rutile-type ZnF2, +1% isotropic strain within the (001) plane / PET-OMAD-S (machine-learned potential) / energy relative to the unstrained cell 0.917 meV/atom / mean in-plane stress, positive in tension 1.240 GPa
Li3BeZn2As3 in P3m1 / r2SCAN / density 4.38 g/cm³ / energy above competing phases 34 meV/atom / cohesive energy 2.81 eV/atom
ZnO, (0001) biaxial strain, ε_∥ = -1.5%, ε_⊥ = 0 / GLLB-SC / calculated band gap 2.36 eV [lab value: unstrained ZnO (P63mc): band gap 3.44 eV]
ZnSe / PBEsol / hole mass (harmonic mean over directions) 0.217 m_e / shear modulus (Hill average) 28.72 GPa / Young's modulus (Hill average) 75.18 GPa / elastic constant C11 89.27 GPa / elastic constant C12 53.72 GPa [lab value: hole mass 0.6 m_e (density-of-states), shear modulus 29.1 GPa, Young's modulus 68.9 GPa (CVD material), C11 81 GPa (cubic, 293 K), C12 48.81 GPa (cubic, single crystal, 298 K, constant E)]
monoclinic AlScGaIn3N6 in Cm / r2SCAN (remark: doubtful) / hole mass (harmonic mean over directions) 0.565 m_e
hexagonal AlTc3Sc2 in P63/mmc / r2SCAN / net magnetic moment 0.00 μB per atom
rhombohedral PbMgC2O6 in R-3 / HSE06 / calculated least direct gap 5.98 eV
cubic K in Fm-3m / PBEsol / density 0.914 g/cm³ [lab value: K (Im-3m): density 0.862 g/cm³ (at STP)]
trigonal TaLi2C2 in P-3m1 / PBE / net magnetic moment 0.00 μB per atom
rhombohedral InKI2 in R-3m / DD-r2SCANH with spin-orbit coupling / calculated band gap 3.97 eV
orthorhombic ordered CoSBr0.5Cl0.5 in Pmm2 / r2SCAN+rVV10 / exfoliation energy 17.4 meV/Å² / depth of a free layer's highest filled level below the vacuum's 6.42 eV / net moment of a free layer 0 μB per nm² / calculated excess of a free layer's least direct gap over its band gap 0.00 eV / calculated excess of a free layer's band gap over the crystal's 0.20 eV
LiLa2RuO6 in P21/c / HSE06 / net magnetic moment 0.00 μB per atom
triclinic InSeO5H in P-1 / r2SCAN / formation energy -1.14 eV per atom
orthorhombic Sr2AsF in Pmmn / the RPA on formation and cohesion (on PBEsol's orbitals) (remark: from grey As) / formation energy by the RPA -2.30 eV per atom
As-doped ZnTe (10^18.35 cm⁻³) grown at 950 °C with an anion share of 0.25 / r2SCAN / log10 of the holes per cm³ 18.30 / log10 of the compensating charge per cm³ 12.51 / log10 of the solubility per cm³ 20.41 / supersaturation -1.04 eV
orthorhombic CoTiAs in Pnma / r2SCAN / formation energy -0.76 eV per atom
Na2SO4 in Cmcm / r2SCAN / depth of the self-trapped hole's level 2.81 eV / hole self-trapping energy 1.13 eV
trigonal FeMnO2 in P-3m1 / r2SCAN+U+rVV10 / formation energy -1.62 eV per atom
hexagonal PtThSi in P63mc / PBEsol / formation energy -1.17 eV per atom
monoclinic FeRbTe2 in C2/c / r2SCAN+rVV10 / density 4.73 g/cm³ / energy above competing phases -13 meV/atom / cohesive energy 3.32 eV/atom
orthorhombic CuNaS in Pnma / HSE06 / calculated band gap 2.65 eV
Mo6SiGe in Pm-3 / PET-OMAD-S (machine-learned potential) / bulk modulus 241 GPa
rhombohedral TbNa3Cl6 in R-3 / r2SCAN / density 2.72 g/cm³ / energy above competing phases 3 meV/atom
monoclinic Cr2MnSrS6 in C2/m / PBE / density 3.39 g/cm³ / energy above competing phases -15 meV/atom / cohesive energy 4.20 eV/atom
tetragonal ordered PtIn0.5Al0.5 in I4/mcm / PBE / density 13.00 g/cm³ / energy above competing phases 174 meV/atom / cohesive energy 4.80 eV/atom / states at Fermi level 0.32 per eV per atom
rhombohedral BaGe3Te4 in R-3m / an independent-particle absorption spectrum (r2SCAN+rVV10, shifted to HSE06's gap) / birefringence at 589 nm 0.618 / refractive index at 589 nm 6.72 / calculated height of the onset of absorption above the band gap 0.02 eV
tetragonal CdYCaNaF8 in I-4m2 / r2SCAN / ratio of the lattice thermal conductivity in r2SCAN at 300 K in the best direction to that in the worst 1.1 / lattice thermal conductivity in r2SCAN at 300 K in the worst direction 3.13 W/(m K) / mean width of the phonons, as a share of their frequency, at 300 K by the Boltzmann equation in r2SCAN 5.2 % / lattice thermal conductivity in its best direction at 300 K by the Boltzmann equation in r2SCAN 3.43 W/(m K) / free path beyond which half of the heat is carried at 300 K by the Boltzmann equation in r2SCAN 16.2 nm / mean lattice thermal conductivity with one isotope of each element at 300 K by the Boltzmann equation in r2SCAN 3.24 W/(m K)
Y3LuNi4Sb4 in P-43m / LDA / volume 19.6 Å³ per atom
orthorhombic AuK3Ge4 in Pmmn, neutral vacancy on the Ge sublattice (V(Ge)) (site 2 of 2), 32-atom host supercell / HSE06@PBE (remark: doubtful) / calculated widest gap near the Fermi level 0.707 eV
cubic TiPdBa2O6 in Fm-3m / HSE06 / calculated least direct gap 2.09 eV
trigonal AgScSe2 in P-3m1, +1.5% isotropic strain within the (0001) plane / LDA / mean electron effective mass 0.49 electron masses
2H-SnS2 in P-3m1, sheet, 3 layers / PBE+D3(BJ) / cleavage energy 0.33 J/m²